r2SCAN+rVV10 gives AgMg2GaSe4 (Pmn2_1, no. 31) (temperature: 300) a LTC in the direction of easiest heat flow at room temperature from the phonon Boltzmann equation at the r2SCAN level of 1.99 W/m-K, an average LTC at room temperature excluding isotope scattering, from r2SCAN Boltzmann transport calculations of 1.86 W/m-K, a 4ph scattering rate Γ_4ph normalised by the total rate for heat-carrying modes at room temperature (BTE with r2SCAN force constants) of 22.4 %, a phonon mean free path at 50% cumulative lattice thermal conductivity at room temperature (BTE, r2SCAN) of 59.6 nm, a lattice thermal conductivity κa at room temperature from r2SCAN BTE calculations of 1.84 W/m-K and a b-axis lattice thermal conductivity at room temperature from the Boltzmann transport equation with r2SCAN of 1.65 W/m-K. r2SCAN gives clinopyroxene zinc metasilicate (C2/c, no. 15) a LTC in the direction of easiest heat flow at room temperature from the phonon Boltzmann equation at the r2SCAN level of 5.61 W/m-K. r2SCAN gives zircon-type hafnium(IV) silicate (temperature: 300) a LTC in the direction of easiest heat flow at room temperature from the phonon Boltzmann equation at the r2SCAN level of 22.23 W/m-K, an average LTC at room temperature excluding isotope scattering, from r2SCAN Boltzmann transport calculations of 20.41 W/m-K, a 4ph scattering rate Γ_4ph normalised by the total rate for heat-carrying modes at room temperature (BTE with r2SCAN force constants) of 3.4 %, a phonon mean free path at 50% cumulative lattice thermal conductivity at room temperature (BTE, r2SCAN) of 87.7 nm, a lattice thermal conductivity κa at room temperature from r2SCAN BTE calculations of 19.29 W/m-K and a b-axis lattice thermal conductivity at room temperature from the Boltzmann transport equation with r2SCAN of 19.29 W/m-K. Experimentally, it has a thermal conductivity of 13.3 W/(m K) (polycrystal, 97.6% dense, 303 K, laser flash and hot disk). r2SCAN predicts that zinc-blende ZnS (temperature: 300, grain: 20) has a LTC in the direction of easiest heat flow at room temperature from the phonon Boltzmann equation at the r2SCAN level of 36.13 W/m-K, an average LTC at room temperature excluding isotope scattering, from r2SCAN Boltzmann transport calculations of 40.72 W/m-K, a 4ph scattering rate Γ_4ph normalised by the total rate for heat-carrying modes at room temperature (BTE with r2SCAN force constants) of 18.0 %, a phonon mean free path at 50% cumulative lattice thermal conductivity at room temperature (BTE, r2SCAN) of 291.4 nm, a lattice thermal conductivity κa at room temperature from r2SCAN BTE calculations of 36.13 W/m-K and a b-axis lattice thermal conductivity at room temperature from the Boltzmann transport equation with r2SCAN of 36.13 W/m-K. In the lab, it shows a thermal conductivity of 27 W/(m K) (cubic, single crystal, undoped). r2SCAN predicts that MgBeSe2 (I-42d) (temperature: 300, grain: 20) has a LTC in the direction of easiest heat flow at room temperature from the phonon Boltzmann equation at the r2SCAN level of 19.81 W/m-K, an average LTC at room temperature excluding isotope scattering, from r2SCAN Boltzmann transport calculations of 20.83 W/m-K, a 4ph scattering rate Γ_4ph normalised by the total rate for heat-carrying modes at room temperature (BTE with r2SCAN force constants) of 7.2 %, a phonon mean free path at 50% cumulative lattice thermal conductivity at room temperature (BTE, r2SCAN) of 118.4 nm, a lattice thermal conductivity κa at room temperature from r2SCAN BTE calculations of 19.81 W/m-K and a b-axis lattice thermal conductivity at room temperature from the Boltzmann transport equation with r2SCAN of 19.81 W/m-K. r2SCAN gives NaCdSbS3 (C2/c, no. 15) a LTC in the direction of easiest heat flow at room temperature from the phonon Boltzmann equation at the r2SCAN level of 1.15 W/m-K. r2SCAN+rVV10 predicts that PtS2 (platinum disulphide) (P-3m1, no. 164) has a LTC in the direction of easiest heat flow at room temperature from the phonon Boltzmann equation at the r2SCAN level of 126.77 W/m-K. r2SCAN gives zinc-blende GaAs (F-43m) (temperature: 300) a LTC in the direction of easiest heat flow at room temperature from the phonon Boltzmann equation at the r2SCAN level of 44.26 W/m-K, an average LTC at room temperature excluding isotope scattering, from r2SCAN Boltzmann transport calculations of 45.29 W/m-K, a 4ph scattering rate Γ_4ph normalised by the total rate for heat-carrying modes at room temperature (BTE with r2SCAN force constants) of 10.3 %, a phonon mean free path at 50% cumulative lattice thermal conductivity at room temperature (BTE, r2SCAN) of 180.2 nm, a lattice thermal conductivity κa at room temperature from r2SCAN BTE calculations of 44.26 W/m-K and a b-axis lattice thermal conductivity at room temperature from the Boltzmann transport equation with r2SCAN of 44.26 W/m-K. In experiments on GaAs (F-43m), the thermal conductivity is 0.45 W/(cm K) (n-type).